Calculations on rhombohedral InNaS₂ (R3̄m) with DFT-PBEsol yield a linear CTE α_avg (300 K) of 18.07 ppm/°C, a Grüneisen constant γ at room temperature of 1.455, a heat capacity at room temperature under constant pressure of 95.64 J/(mol K) and an entropy (298.15 K) of 129.40 J/(mol K).
With r²SCAN, harmonic, we obtain for rhombohedral NiBeF₆ (R3̄) an upper edge divided by lower edge of the lowest-frequency gap in the r2SCAN phonon spectrum (set to 1 without a gap) of 1, a r2SCAN ZPE of 67.0 meV atom⁻¹ and a vibrational contribution to the entropy at 298 K using the r²SCAN functional of 138.4 J/(mol K).
With PBEsol, harmonic, at constant volume, we obtain for orthorhombic CdLaCsTe₃ (Cmcm) (element: Cs) a constant-volume heat capacity at 298 K (PBEsol, harmonic approximation) of 147.0 J/(mol K).
Calculations on LuIr2B2 (Fddd) with a learned potential, harmonic, on a structure that the potential relaxed and DFT didn't yield an upper edge divided by lower edge of the lowest-frequency gap in the phonon spectrum computed with a machine-learning force field (1 without a gap) of 1.35, an E_ZP (ML potential) of 52.6 meV atom⁻¹ and a vibrational entropy at 298 K from a machine-learning potential of 142.0 J/(mol K).
With DFT-PBEsol, we obtain for tetragonal InKTe₂ (I4/mcm) an entropy (298.15 K) of 190.24 J/(mol K).
With DFT-PBEsol, we obtain for cubic Ga₂RuLi (Fm3̄m) a lowest ω_opt(Γ) (< 0 if imaginary) of 174.4 cm^-1, a linear CTE α_avg (300 K) of 12.47 ppm/°C, a Grüneisen constant γ at room temperature of 1.745, a heat capacity at room temperature under constant pressure of 92.92 J/(mol K) and an entropy (298.15 K) of 124.36 J/(mol K).
In the lab, CaWO4 (I41/a) shows a linear thermal expansion coefficient of 14.1 10⁻⁶/K (scheelite, polycrystal, 298 to 1123 K, dilatometry), a Grüneisen parameter of 1.177 (tetragonal, 293 K, Hill average of single-crystal elastic constants), a heat capacity of 114.14 J/(mol K) (single crystal, 298 K) and a standard entropy of 126 J/(mol K) (tetragonal). Calculations on tetragonal calcium tungsten oxide (CaWO4) with PET-OMAD-S (machine-learned potential) yield a linear CTE α_avg (300 K) of 10.86 ppm/°C, a Grüneisen constant γ at room temperature of 1.074, a heat capacity at room temperature under constant pressure of 115.14 J/(mol K) and an entropy (298.15 K) of 131.58 J/(mol K).
With PET-OMAD-S (machine-learned potential), we obtain for MgCdSe2 (R3m) a lowest ω_opt(Γ) (< 0 if imaginary) of 38.24 cm^-1, a linear CTE α_avg (300 K) of 4.788 ppm/°C, a Grüneisen constant γ at room temperature of 0.489, a heat capacity at room temperature under constant pressure of 94.60 J/(mol K) and an entropy (298.15 K) of 154.48 J/(mol K).
With harmonic phonons (r²SCAN+U, with PBE+U's Born charges), we obtain for cubic MoCoBa₂O₆ (Fm3̄m) a high-to-low edge ratio of the lowest vibrational band gap in r2SCAN with a Hubbard U correction (1 if no gap exists) of 1.08, a phonon zero-point energy E_ZP from r2SCAN with a Hubbard U correction of 56.5 meV atom⁻¹, a phonon entropy at 298 K calculated with r²SCAN+U of 231 J/(mol K) and a phonon heat capacity at 298 K in the harmonic approximation (r2SCAN+U) of 203 J/(mol K).
Calculations on monoclinic UPaO₄Cl₂ (Cm) with PET-OMat, harmonic, at constant volume, on a structure that the potential relaxed and DFT didn't yield a lattice specific heat C_v at 298 K (harmonic phonons, ML potential) of 174.4 J/(mol K).
As measured, HgS (F-43m) has a linear thermal expansion coefficient of 7.7 10⁻⁶/K (zincblende, 300 K), a heat capacity of 11.1 cal/(mol K) (black, 298 K) and a standard entropy of 84.1 J/(mol K) (black, 298 K). Calculations on β-HgS (F-43m) with DFT-PBEsol yield a linear CTE α_avg (300 K) of 2.857 ppm/°C, a Grüneisen constant γ at room temperature of 0.338, a heat capacity at room temperature under constant pressure of 47.00 J/(mol K) and an entropy (298.15 K) of 87.48 J/(mol K).
When La2O3 (P-3m1) is measured, the linear thermal expansion coefficient is 11.9 10⁻⁶/K (298 to 1053 K), the linear thermal expansion coefficient is 11.9 10⁻⁶/K (hexagonal) and the heat capacity is 108.8 J/(mol K) (298.15 K, evaluated compilation). With DFT-PBEsol, we obtain for A-lanthanum(III) oxide (La2O3) a lowest ω_opt(Γ) (< 0 if imaginary) of 103.9 cm^-1, a linear CTE α_avg (300 K) of 12.54 ppm/°C, a basal-plane linear expansion coefficient α_⊥ at room temperature of 10.44 ppm/°C, a linear thermal expansivity along c at room temperature of 16.72 ppm/°C, a Grüneisen constant γ at room temperature of 1.967 and a heat capacity at room temperature under constant pressure of 110.15 J/(mol K).
With DFT-PBEsol, we obtain for wurtzite MgTe (P63mc) a lowest ω_opt(Γ) (< 0 if imaginary) of 36.29 cm^-1, a linear CTE α_avg (300 K) of 3.164 ppm/°C, a basal-plane linear expansion coefficient α_⊥ at room temperature of 4.363 ppm/°C, a linear thermal expansivity along c at room temperature of 0.764 ppm/°C, a Grüneisen constant γ at room temperature of 0.295 and a heat capacity at room temperature under constant pressure of 47.02 J/(mol K).
With DFT-PBEsol, we obtain for monoclinic TaSb₂ (tantalum diantimonide) (C2/m) a lowest ω_opt(Γ) (< 0 if imaginary) of 94.34 cm^-1, a linear CTE α_avg (300 K) of 7.510 ppm/°C, a Grüneisen constant γ at room temperature of 1.405, a heat capacity at room temperature under constant pressure of 72.87 J/(mol K) and an entropy (298.15 K) of 109.44 J/(mol K).
Calculations on monoclinic Ni₄RbO₈ (C2/m) (element: Ni) with a learned potential, harmonic, at constant volume, on a structure that the potential relaxed and DFT didn't yield a lattice specific heat C_v at 298 K (harmonic phonons, ML potential) of 228 J/(mol K).
Calculations on orthorhombic MgNa₂F₄ (Pbam) with PET-MAD corrected by r²SCAN, by thermodynamic integration yield a melting point of 959 K, a heat of fusion by a potential corrected by DFT of 74.2 kJ/mol and a relative volume change upon melting from a DFT-corrected interatomic potential of 11.7 %.
Calculations on Na3AgSe2 (P-4m2) (temperature: 300) with PET-MAD, anharmonic (SCPH), at 300 K, on a structure that the potential relaxed and DFT didn't yield a volume at room temperature from SCPH with a machine-learned potential of 24.99 Å³/atom and a vibrational entropy at room temperature from SCPH with a machine-learning potential of 238.2 J/(mol K).
In the lab, Nb (Im-3m) shows a linear thermal expansion coefficient of 7.1 10⁻⁶/K (bcc, 298 K), a Grüneisen parameter of 1.6 (298 K), a heat capacity of 24.5 J/(mol K) (298 K) and a standard entropy of 36.5 J/(mol K) (298 K). With DFT-PBEsol, we obtain for Nb (Im-3m) a linear CTE α_avg (300 K) of 6.968 ppm/°C, a Grüneisen constant γ at room temperature of 1.639, a heat capacity at room temperature under constant pressure of 25.05 J/(mol K) and an entropy (298.15 K) of 35.43 J/(mol K).
Calculations on antiperovskite PbSr₃O (Pm3̄m) with PET-OMAD-S (machine-learned potential) yield a lowest ω_opt(Γ) (< 0 if imaginary) of 70.33 cm^-1, a linear CTE α_avg (300 K) of 16.96 ppm/°C, a Grüneisen constant γ at room temperature of 1.517, a heat capacity at room temperature under constant pressure of 121.80 J/(mol K) and an entropy (298.15 K) of 207.05 J/(mol K).
Calculations on triclinic LiSb₅S₈ (P1̄) with a learned potential, harmonic, on a structure that the potential relaxed and DFT didn't yield an upper edge divided by lower edge of the lowest-frequency gap in the phonon spectrum computed with a machine-learning force field (1 without a gap) of 1.05, an E_ZP (ML potential) of 33.6 meV atom⁻¹ and a vibrational entropy at 298 K from a machine-learning potential of 486 J/(mol K).
Calculations on PbSb2O6-type SrSb2O6 (P-31m) with PET-OMAD-S (machine-learned potential) yield a lowest ω_opt(Γ) (< 0 if imaginary) of 119.2 cm^-1, a linear CTE α_avg (300 K) of 5.526 ppm/°C, a Grüneisen constant γ at room temperature of 0.622, a heat capacity at room temperature under constant pressure of 171.63 J/(mol K) and an entropy (298.15 K) of 183.87 J/(mol K).
With a learned potential, harmonic, on a structure that the potential relaxed and DFT didn't, we obtain for La2CF (P-3m1) (at: A) an upper edge divided by lower edge of the lowest-frequency gap in the phonon spectrum computed with a machine-learning force field (1 without a gap) of 1.05, an E_ZP (ML potential) of 37.6 meV atom⁻¹, a vibrational entropy at 298 K from a machine-learning potential of 123.2 J/(mol K) and a lowest-lying MLIP phonon frequency at q = A (negative for an unstable mode) of 4 cm^-1.
Calculations on ThSi2-type yttrium disilicide (YSi2) with r²SCAN+rVV10, harmonic, at constant volume yield a molar heat capacity at constant volume at 298 K (harmonic, r²SCAN) of 67.2 J/(mol K).
With r²SCAN, harmonic, we obtain for trigonal Be₂ZnN₂ (P3̄m1) an upper edge divided by lower edge of the lowest-frequency gap in the r2SCAN phonon spectrum (set to 1 without a gap) of 1, a r2SCAN ZPE of 92.5 meV atom⁻¹, a vibrational contribution to the entropy at 298 K using the r²SCAN functional of 65.5 J/(mol K) and a molar heat capacity at constant volume at 298 K (harmonic, r²SCAN) of 78.0 J/(mol K).
With PBEsol, quasi-harmonic to first order, at constant pressure, with the electrons' part, if any, we obtain for tetragonal Sr₄BaO₅ (I4/m) a constant-pressure heat capacity at room temperature calculated with PBEsol of 233 J/(mol K).
Calculations on hexagonal Ga₄HoNa (P6̄m2) with PBEsol, quasi-harmonic to first order, at constant pressure, with the electrons' part, if any yield a constant-pressure heat capacity at room temperature calculated with PBEsol of 147.0 J/(mol K).
Calculations on trigonal K₂PoF₆ (P3̄1m) with harmonic phonons in HSE06 (as a correction to r²SCAN's) yield an ω_upper/ω_lower of the lowest phonon gap (HSE06, 1 if none) of 1.47, a ZPE (HSE06) of 34.6 meV atom⁻¹, a vibrational entropy at 298 K (HSE06) of 315.9 J/(mol K) and a C_V (298 K, harmonic, HSE06) of 205.2 J/(mol K).
With r²SCAN+rVV10, harmonic, we obtain for orthorhombic BiSbS₂Cl₂ (Pmc2₁) an upper edge divided by lower edge of the lowest-frequency gap in the r2SCAN phonon spectrum (set to 1 without a gap) of 1.05, a r2SCAN ZPE of 29.5 meV atom⁻¹, a vibrational contribution to the entropy at 298 K using the r²SCAN functional of 225.0 J/(mol K) and a molar heat capacity at constant volume at 298 K (harmonic, r²SCAN) of 141.0 J/(mol K).
Experimentally, ZnTe (F-43m) has a linear thermal expansion coefficient of 8.33 10⁻⁶/K (298 K), a Grüneisen parameter of 0.07 (zincblende, low-temperature limit, from thermal expansion), a heat capacity of 51 J/(mol K) (sphalerite, 298 K) and a standard entropy of 82.12 J/(mol K) (298 K, from fit to measured heat capacities, calorimetry). Calculations on ZnTe (zinc telluride) with PET-OMAD-S (machine-learned potential) yield a linear CTE α_avg (300 K) of 8.286 ppm/°C, a Grüneisen constant γ at room temperature of 0.857, a heat capacity at room temperature under constant pressure of 48.36 J/(mol K) and an entropy (298.15 K) of 81.64 J/(mol K).
With a learned potential, harmonic, at constant volume, on a structure that the potential relaxed and DFT didn't, we obtain for monoclinic Al₄CrO₁₀H₅ (Cm) a lattice specific heat C_v at 298 K (harmonic phonons, ML potential) of 256 J/(mol K).
With a learned potential, harmonic, on a structure that the potential relaxed and DFT didn't, we obtain for tetragonal Sn₃Mg₄Sr (P4/mmm) (element: Sr) an upper edge divided by lower edge of the lowest-frequency gap in the phonon spectrum computed with a machine-learning force field (1 without a gap) of 1.27, an E_ZP (ML potential) of 27.8 meV atom⁻¹, a vibrational entropy at 298 K from a machine-learning potential of 298.4 J/(mol K), a Sr-projected average phonon frequency ⟨ω⟩ (ML potential) of 75 cm^-1 and a one-dimensional root-mean-square displacement of strontium at 298 K (MLIP) of 0.133 angstrom.
As measured, TiS (P63/mmc) has a standard entropy of 56.48 J/(mol K) (298 K). Calculations on TiS (P63/mmc) with DFT-PBEsol yield an entropy (298.15 K) of 42.88 J/(mol K).